With r²SCAN+U, we obtain for Rb2CoAuO4 (rubidium cobalt gold oxide) [Amm2] an energy separation to the next valence band of the same spin of 0.01 eV. With HSE06 hybrid DFT, we obtain for a (0001) slab of AcAt3 [P6_3/m] (film thickness 9.8 Å) a calculated minimum direct energy gap of 3.462 eV. With r2SCAN meta-GGA, we obtain for HgCuPO4 [C2/m] a Cu-projected spin moment magnitude from a calculation with spin-orbit coupling of 0.68 μ_B. Calculations on K3Ni4Ta3O17 (potassium nickel tantalum oxide) [P3m1] with HSE06 hybrid DFT yield a calculated energy gap of 1.61 eV. Calculations on HgCd5Se4Te2 [P3m1] with Stillinger-Weber (force field) (remark: without LO-TO splitting) yield a maximum zone-center phonon frequency (no LO-TO splitting) of 247 1/cm. Calculations on intermetallic ScNiGa2 [Cmcm] with r2SCAN meta-GGA yield a heat of formation of -0.69 eV/atom. Calculations on the Sn_Mg defect in MgNiN (magnesium nickel nitride) [P4_2/mmc] (1/8 substitution) with r2SCAN meta-GGA yield a density of states within about 0.4 eV of the Fermi energy of 0.554 states/eV per atom. Calculations on intermetallic Hf2RhCu [P4/mmm] with r2SCAN meta-GGA yield a Bader volume averaged over Hf sites of 14.2 Å³, a Bader volume averaged over Rh sites of 22.4 Å³ and a Bader volume averaged over Cu sites of 17.2 Å³. Calculations on TeSe [P1] with PET-OMAD-S (machine-learned potential) yield a G_VRH of 22.61 GPa, a Young's modulus (Voigt–Reuss–Hill average) of 54.53 GPa, a polycrystalline Poisson's ratio ν (Hill average) of 0.206, a longitudinal sound speed in the polycrystalline material of 3.127 km/s, a polycrystalline transverse sound velocity of 1.904 km/s and a Debye temperature Θ_D from the average sound velocity of 207.5 K. Calculations on a (010) slab of Ba2V2O7 (barium vanadium oxide) [P-1] (O-terminated, with O, O, O and BaO beneath, from the bulk band edges) with r2SCAN meta-GGA yield a surface ionization potential of 7.35 eV. With r2SCAN meta-GGA, we obtain for CrAg3O4Cl [P4/nmm] a first-order pressure coefficient of the electronic gap of -59.3 meV/GPa, a calculated slope of E_g versus the natural logarithm of volume of 3.98 eV, a calculated direct-gap volume deformation potential a_V of 4.03 eV and a B of 67.2 GPa. Calculations on orthorhombic perovskite PbSrO3 with r2SCAN meta-GGA yield a calculated min. direct gap of 1.00 eV and a calculated SOC-corrected band gap of 0.98 eV. Measurements on it find a band gap of 1.76 eV (optical). Calculations on Al5N3Sb2 [I4/mmm] with vdW-DF-cx (remark: doubtful: it includes the strain energy of another functional's geometry) yield a heat of formation of -0.49 eV/atom. Calculations on the (Ga_Sn + F_O) complex in α-SnO with r2SCAN meta-GGA yield a metastable double donor level (2+/1+) above E_v of 0.23 eV. Calculations on VNi3 on AlN(0001) with r²SCAN with HSE06 band edges (remark: this method failed its lab check) yield an electron injection barrier of 2.93 eV and a hole injection barrier of 2.68 eV. With r²SCAN+rVV10, we obtain for C5H5BrClN [Pca2_1] a magnitude of C_Q(Br) of 604 MHz, a max. NQR freq. (Br) of 303 MHz, an electric field gradient (EFG) V_zz at chlorine nuclei of 3.15 ×10²¹ V/m², a η of the EFG at Cl of 0.87, a magnitude of C_Q(Cl) of 6.22 MHz and a max. NQR freq. (Cl) of 3.48 MHz. With r²SCAN+rVV10, we obtain for CsCe2AgSe4 (cesium cerium silver selenide) [Cmcm] a heat of formation of -1.75 eV/atom. Calculations on intermetallic Mg3AgGa12 [P4/mmm] with r2SCAN meta-GGA yield a width of the hyperbolic frequency range of 0.00 eV and an average interband ε₂ between 800 and 2500 nm of 101. With r²SCAN+rVV10, we obtain for a tetragonal MgSiAs2 (110)/tetragonal CdSiAs2 (110) stack, coincidence cell 2 a separation work of 0.95 J/m2, a min. cross-interface atomic distance of 2.34 Å and a potential energy step across the interfacial dipole layer of -0.12 eV. Calculations on intermetallic CaAuZn2Ga [Imm2] with r2SCAN meta-GGA yield an electric field gradient (EFG) V_zz at calcium nuclei of 1.90 ×10²¹ V/m², a η of the EFG at Ca of 0.06, a magnitude of C_Q(Ca) of 1.88 MHz, a max. NQR freq. (Ca) of 0.403 MHz, an electric field gradient (EFG) V_zz at gallium nuclei of -2.37 ×10²¹ V/m² and a η of the EFG at Ga of 0.77. With r²SCAN+U+rVV10 shifted to the HSE06 gap, we obtain for CrSiF6·4H2O [P2_1/c] a n_∞ of 1.43, a high-frequency dielectric constant of 2.04, a 589 nm refractive index of 1.44, an optical anisotropy Δn in the long-wavelength limit of 0.044, a birefringence at 589 nm of 0.044 and an Abbe number V_d of 100. Calculations on CSe2 [Pa-3] (at 1 GPa) with HSEsol yield a calculated energy gap of 3.13 eV. Calculations on CaBF5 [C2/c] with r2SCAN meta-GGA yield an electron effective mass for density of states calculations of 0.66 m_0, a 300 K effective density of conduction-band states N_C of 1.4e+19 per cm³, a spacing of the two lowest CBs of 1.28 eV, an effective mass of holes of 17 m_0, a valence band DOS mass of 35 m_0 and an effective density of states at the valence band edge at 300 K of 5.1e+21 per cm³. Calculations on Ag3BiTe4 [C2/m] with r²SCAN+rVV10 yield a shortest Ag–Te bond length of 2.76 Å and a shortest Bi–Te bond length of 3.08 Å. With r2SCAN meta-GGA, we obtain for intermetallic CoPtZn2 [P4/mmm] an electric field gradient (EFG) V_zz at cobalt nuclei of -4.21 ×10²¹ V/m², a magnitude of C_Q(Co) of 42.8 MHz, a max. NQR freq. (Co) of 9.15 MHz, an electric field gradient (EFG) V_zz at zinc nuclei of -2.75 ×10²¹ V/m² and a η of the EFG at Zn of 0.75. Calculations on LaAgSe2 [P-421m] with r²SCAN+rVV10 yield a mass density of 6.10 g/cc, a decomposition energy (negative if stable) of 52 meV atom⁻¹ and a cohesive energy of the solid of 4.67 eV/atom. Calculations on the (V_O + Ti_Hf) complex in HfSiO4 [I4_1/amd] with HSE06 hybrid DFT (remark: some electrons of Ti_Hf–v_O(-3) may be the host's own; some electrons of v_O(-3) may be the host's own) yield an E_b (Fermi energy at the conduction band edge, positive if bound) of -1.14 eV. Calculations on Ag2MnAlS4 [I-4] with r2SCAN meta-GGA yield a shortest Al–S bond length of 2.26 Å, a shortest Mn–S bond length of 2.35 Å and a shortest Ag–S bond length of 2.53 Å. Calculations on BiAgP2Se6 [R-3] with r²SCAN+rVV10 shifted to the HSE06 gap yield a calculated absorption onset relative to the band gap of 0.18 eV, a direct absorption edge (α = 10 μm⁻¹) of 2.44 eV, a direct absorption coefficient at 589 nm of 0.39 per μm and a photovoltaic efficiency limit of a 0.5 μm film from direct optical transitions of 17.9 %. Calculations on La2NiZn3Ge4 (lanthanum nickel zinc germanide) [P-4m2] with r2SCAN meta-GGA yield a spectral reflectance R(λ) at 450 nm of 50 %, a spectral reflectance R(λ) at 550 nm of 58 %, a spectral reflectance R(λ) at 633 nm of 60 % and a spectral reflectance R(λ) at 650 nm of 61 %. Calculations on Hf4VS8Te2 [P3m1] with PBEsol+DMFT yield a calculated energy gap of 0.00 eV. Calculations on intermetallic Mo2PtNi [I4/mmm] with PET-OMat-S (machine-learned potential) yield a G_VRH of 100.6 GPa, a Young's modulus (Voigt–Reuss–Hill average) of 265.4 GPa, a single-crystal elastic constant C11 of 310.1 GPa, a single-crystal elastic constant C12 of 231.7 GPa, a single-crystal elastic constant C13 of 189.7 GPa and a single-crystal elastic constant C33 of 356.0 GPa.